First-principles data

VMoF6 in Fm-3m; r²SCAN+U; effective mass of electrons: 4.10 mₑ
body-centered cubic Au; r2SCAN; density of states within about 0.4 eV of the Fermi energy: 0.268 states/eV per atom; intraband plasma frequency ωp (isotropic average): 9.370 eV; ρ × λ (directional average): 8.344 10⁻¹⁶ Ω m²; vs experiment: Au (Fm-3m): plasma energy = 9 eV
Cu2CdGeTe2S2 in C2, monoclinic, Er_{Cd}, in the growth limit that most favours this defect; r²SCAN with HSE06 band edges (remark: further charges may be stable); energy of defect formation with the Fermi level at the gap centre: 1.69 eV
LaAgTeS in R-3m, rhombohedral; r²SCAN+rVV10; E_form: -1.48 eV/atom
RbSm(CO3)2 in C2/c; r2SCAN (remark: without LO-TO splitting); highest phonon wavenumber at q = 0 (without LO–TO splitting): 1517 1/cm
IrRhZnGa in F-43m, -3% biaxial strain in the (110) plane; r2SCAN; minimum optical phonon frequency ω_min at the Γ point (imaginary modes negative): 160.1 1/cm
BaAg2BiSb in P4/nmm, tetragonal; r²SCAN+rVV10; occupation n_5p per Ba atom: 6.0; EF-referenced center of mass of the occupied Ba 5p partial DOS: -13.85 eV; occupation n_4d per Ag atom: 9.8; EF-referenced center of mass of the occupied Ag 4d partial DOS: -4.88 eV; occupation n_6s per Bi atom: 1.9; EF-referenced center of mass of the occupied Bi 6s partial DOS: -10.95 eV
Ca7SCl12 in R-3; r²SCAN+rVV10; mh (∥ ab): 4.2 mₑ; hole effective mass along c: 9.6 mₑ
BaO2 in P21/c, monoclinic; r2SCAN; energy offset between the first and second valence bands: 0.00 eV
SnSi4Ge4C in Cm, monoclinic; PET-OMat-S (machine-learned potential); atomic volume: 20.4 Å³ per atom
BaCdSnTe4 in Ama2; r²SCAN+rVV10; atomic volume: 38.3 Å³ per atom
HoFeC2 in Amm2; r2SCAN; DOS at EF: 0.38 per eV per atom
tetragonal AlGaAs2(100) [zincblende (110)] deposited on cubic Ca3BiN(110); r²SCAN+rVV10; work of separation (WoS): 0.653 J/m2; shortest nearest-neighbor distance across the interface: 2.89 angstrom; dipole-induced potential shift at the interface: 1.88 eV
CaAl2Si2-type BaCd2As2 in P-3m1, holes; r²SCAN + SOC (remark: The undoped crystal's own electrons and holes change the coefficient by 10 μV/K or more up to 10¹⁹ per cm³ at 900 K, and the second set's often at heavier doping and lower temperature too. Those values hang on the gap, and on giving electrons and holes the same relaxation time. r2SCAN usually makes a gap too narrow. HSE06 gives these bands a gap of 0.88 eV); peak thermoelectric power factor per relaxation time at 300 K for a thermopower magnitude of 100 μV/K or more: 5.1 ×10¹⁰ W/(m K² s); peak thermoelectric power factor per relaxation time at 600 K for a thermopower magnitude of 100 μV/K or more: 22 ×10¹⁰ W/(m K² s)
Pr6N3S4Br in Pnma, orthorhombic; r2SCAN; average Bader charge of Pr: 1.92 e; average Bader charge of N: -1.75 e; average Bader charge of S: -1.38 e; average Bader charge of Br: -0.77 e
Co2Pt3 in R-3m, rhombohedral, constrained to the Ir2Pt3 lattice; r2SCAN; density of states within about 0.2 eV of the Fermi energy: 1.037 states/eV per atom; spin polarization P close to the Fermi level: -44.25 %; maximum atom-resolved spin moment: 2.128 Bohr magnetons
PdCu4 in P42/m, -1.2% biaxial strain in the (001) plane; PBEsol; atomic volume: 12.0 Å³ per atom; vs experiment: unstrained PdCu4 (P42/m): volume = 12.44 Å³/atom (diffraction)
MgCu2SiTe3Se in Cm, monoclinic; r2SCAN (remark: without LO-TO splitting); highest phonon wavenumber at q = 0 (without LO–TO splitting): 368 1/cm
MgCd3Se4 in R3m, rhombohedral; PBEsol (remark: without LO-TO splitting); highest phonon wavenumber at q = 0 (without LO–TO splitting): 291 1/cm
LiBH4·H2O in P21/c, monoclinic; r²SCAN+rVV10; layer height h from lowest to highest nucleus: 3.96 angstrom; bulk interlayer spacing: 5.39 angstrom; shortest interlayer contact: 1.88 angstrom
Rb2CdSnBr6 in R-3; r²SCAN+rVV10; E_form: -1.36 eV/atom
C2INO in P-1, triclinic; rVV10; minimum optical phonon frequency ω_min at the Γ point (imaginary modes negative): 33.97 1/cm
YZrAg2 in Amm2, orthorhombic; PET-MAD-S 1.6 (machine-learned potential); atomic volume: 22.1 Å³ per atom
MoO3-II in P21/m, O vacancy, site 2e at 0.6 0.25 0.18; DD-RSH-CAM (remark: further charges may be stable); PL band width W(300 K) for hole capture by the +1 state: 0.65 eV